Computed values

Task: estimate the PBEsol+DMFT result for ZrNbPd12Sb2 (space group I4/mmm, #139).
Answer: electronic specific heat coefficient 18.16 mJ/(mol K²)

Q: What does DFT (PBEsol) give for BeRuTi2 (space group P4/mmm, #123)?
A: The mean linear expansion coefficient α at room temperature is 7.564 10⁻⁶/K, the overall Grueneisen parameter (T = 300 K) is 1.501, the constant-pressure heat capacity at room temperature is 88.36 J/(mol K) and the standard entropy at 298.15 K is 93.68 J/(mol K).

Q: What does DFT (r2SCAN) give for NaH (space group Fm-3m, #225)?
A: The heat capacity Cv at 50 K is 6.6 J/(mol K), the heat capacity Cv at 100 K is 16.8 J/(mol K), the heat capacity Cv at 200 K is 26.2 J/(mol K), the heat capacity Cv at 298 K is 33.4 J/(mol K), the heat capacity Cv at 600 K is 44.0 J/(mol K) and the heat capacity Cv at 1000 K is 47.6 J/(mol K).
As measured, it has a heat capacity of 36.4 J/(mol K) (298.15 K, evaluated compilation).

Q: What does DFT (r2SCAN) give for ScCuAuGa (space group F-43m, #216)?
A: The energy above the convex hull is 103 meV atom⁻¹, the atomisation energy per atom is 4.05 eV atom⁻¹, the total density of states (TDOS) at EF is 0.34 per eV per atom, the γ_bare is 3.20 mJ/(mol K²), the mass density is 9.65 g/cm³ and the formation energy with SOC is -0.517 eV atom⁻¹.

Q: What does DFT (r2SCAN) give for La6AuGe2 (space group Immm, #71)?
A: The energy above the convex hull is 90 meV atom⁻¹, the atomisation energy per atom is 4.50 eV atom⁻¹, the total density of states (TDOS) at EF is 0.94 per eV per atom, the γ_bare is 19.80 mJ/(mol K²), the mass density is 6.98 g/cm³ and the formation energy with SOC is -0.638 eV atom⁻¹.

Task: estimate the PBEsol+DMFT result for RhCo3 (space group P-6m2, #187).
Answer: electronic specific heat coefficient 56.92 mJ/(mol K²)

Q: What does a learned potential, harmonic, on a structure that the potential relaxed and DFT didn't give for PbGe7O16 (space group C2, #5)?
A: The upper-to-lower edge frequency ratio of the lowest phonon band gap (machine-learning potential, 1 if no gap) is 1.26, the MLIP zero-point energy E_ZPE is 78.7 meV atom⁻¹ and the vibrational entropy at 298 K from a machine-learning potential is 485 J/(mol K).

Task: estimate the DFT (r2SCAN) result for ZrFeIn5 (space group P4/mmm, #123).
Answer: energy above the convex hull 86 meV atom⁻¹, atomisation energy per atom 3.32 eV atom⁻¹, total density of states (TDOS) at EF 0.41 per eV per atom, γ_bare 6.79 mJ/(mol K²) and mass density 7.97 g/cm³

Task: estimate the DFT (r2SCAN) result for WNi9Zn2 (space group P4/mmm, #123).
Answer: energy above the convex hull 7 meV atom⁻¹, atomisation energy per atom 4.52 eV atom⁻¹, total density of states (TDOS) at EF 0.47 per eV per atom, γ_bare 13.3 mJ/(mol K²), mass density 10.42 g/cm³ and formation energy with SOC -0.118 eV atom⁻¹

Task: estimate the DFT (r2SCAN) result for Cu2GeTe2S (space group Imm2, #44).
Answer: energy above the convex hull 57 meV atom⁻¹, atomisation energy per atom 3.36 eV atom⁻¹, total density of states (TDOS) at EF 0.22 per eV per atom, γ_bare 3.06 mJ/(mol K²), mass density 5.67 g/cm³ and formation energy with SOC -0.168 eV atom⁻¹

Q: What does DFT (r2SCAN) give for VRh5Zn4 (space group P4/mmm, #123)?
A: The energy above the convex hull is 41 meV atom⁻¹, the atomisation energy per atom is 4.25 eV atom⁻¹, the total density of states (TDOS) at EF is 0.55 per eV per atom, the γ_bare is 13.0 mJ/(mol K²) and the mass density is 10.29 g/cm³.

Q: What does DFT (r2SCAN) give for Y2RuAl3 (space group P63/mmc, #194)?
A: The energy above the convex hull is 0.0 meV atom⁻¹, the atomisation energy per atom is 4.89 eV atom⁻¹, the total density of states (TDOS) at EF is 0.46 per eV per atom, the γ_bare is 6.54 mJ/(mol K²) and the mass density is 5.19 g/cm³.

Task: estimate the r²SCAN, harmonic result for LaMoN3 (space group R3c).
Answer: first phonon band gap edge ratio from r2SCAN (upper/lower, 1 when there is no gap) 1.18, zero-point energy (r2SCAN) 65.9 meV atom⁻¹ and phonon entropy at 298 K calculated with r2SCAN 107.0 J/(mol K)

Task: estimate the r²SCAN+rVV10 result for Ba4HfS6 (space group R-3c, #167).
Answer: S_vib at 50 K 53 J/(mol K), S_vib at 100 K 147 J/(mol K), S_vib at 200 K 296 J/(mol K), S_vib at 298 K 396 J/(mol K), S_vib at 600 K 582 J/(mol K) and S_vib at 1000 K 722 J/(mol K)

Task: estimate the DFT (r2SCAN) result for CaRh4As2 (space group P42/mnm, #136).
Answer: energy above the convex hull 35 meV atom⁻¹, atomisation energy per atom 4.91 eV atom⁻¹, total density of states (TDOS) at EF 0.51 per eV per atom, γ_bare 8.47 mJ/(mol K²) and mass density 8.80 g/cm³

Task: estimate the r²SCAN+rVV10 result for EuBr2F (space group P63/mmc, #194).
Answer: energy above the convex hull 41 meV atom⁻¹, atomisation energy per atom 4.14 eV atom⁻¹, total density of states (TDOS) at EF 0.92 per eV per atom, γ_bare 8.64 mJ/(mol K²) and mass density 5.60 g/cm³

Q: What does DFT (r2SCAN) give for BaNi2SbAs (space group I4mm, #107)?
A: The energy above the convex hull is 61 meV atom⁻¹, the atomisation energy per atom is 4.00 eV atom⁻¹, the total density of states (TDOS) at EF is 0.68 per eV per atom, the γ_bare is 8.05 mJ/(mol K²), the mass density is 6.84 g/cm³ and the formation energy with SOC is -0.645 eV atom⁻¹.

Task: estimate the PBEsol+DMFT result for LuFeSi (space group P4/nmm, #129).
Answer: electronic specific heat coefficient 6.582 mJ/(mol K²)

Q: What does PBEsol+DMFT give for Co5Ni4 (space group I4/mmm, #139) (+0.75% [001]/[110] shear strain)?
A: The electronic specific heat coefficient is 193.86 mJ/(mol K²).

Q: What does DFT (r2SCAN) give for Zr2Fe2Si2C (space group C2/m)?
A: The energy above the convex hull is 52 meV atom⁻¹, the atomisation energy per atom is 6.02 eV atom⁻¹, the total density of states (TDOS) at EF is 0.29 per eV per atom, the γ_bare is 4.83 mJ/(mol K²) and the mass density is 6.14 g/cm³.

Task: estimate the PBEsol+DMFT result for LaNiP (space group I41md, #109) (keeping the LaNiAs lattice).
Answer: electronic specific heat coefficient 4.674 mJ/(mol K²)

Task: estimate the DFT (r2SCAN) result for V6WMo3 (space group P21/m).
Answer: energy above the convex hull 9 meV atom⁻¹, atomisation energy per atom 5.39 eV atom⁻¹, total density of states (TDOS) at EF 0.85 per eV per atom, γ_bare 20.0 mJ/(mol K²), mass density 9.12 g/cm³ and formation energy with SOC -0.097 eV atom⁻¹

Q: What does DFT (r2SCAN) give for Ti5PtZn4 (space group P4/mmm)?
A: The energy above the convex hull is 88 meV atom⁻¹, the atomisation energy per atom is 3.86 eV atom⁻¹, the total density of states (TDOS) at EF is 0.48 per eV per atom, the γ_bare is 11.3 mJ/(mol K²), the mass density is 7.51 g/cm³ and the formation energy with SOC is -0.363 eV atom⁻¹.

Task: estimate the DFT (r2SCAN) result for Au2InSn2 (space group P21/m, #11).
Answer: energy above the convex hull 65 meV atom⁻¹, atomisation energy per atom 3.27 eV atom⁻¹, total density of states (TDOS) at EF 0.41 per eV per atom, γ_bare 4.85 mJ/(mol K²), mass density 10.49 g/cm³ and formation energy with SOC -0.120 eV atom⁻¹